Simulation summary

compound, symmetry, functional, compression modulus [GPa], experiment
Ta2SbS10, P21212, r²SCAN+D4, 12, -
ZnV2O6, P-31m, r2SCAN meta-GGA, 165, "ZnV2O6 (monoclinic ambient phase, C2/m): bulk modulus 129 GPa (300 K, high-pressure synchrotron powder XRD)"
lanthanum oxide bromide (LaOBr), P4/nmm, r2SCAN meta-GGA, 42, -
TiZn, P4/mmm, r2SCAN meta-GGA, 116, -